Calculated properties

DFT (LDA) predicts that zinc blende BN (compare: structure) has a volume in LDA of 5.74 Å³ per atom and a formation energy in LDA of -1.560 eV per atom. In the lab, BN (F-43m) shows a volume of 5.91 Å³/atom (diffraction) and a formation enthalpy of -266.9 kJ/mol (powder, 298.15 K, fluorine bomb calorimetry).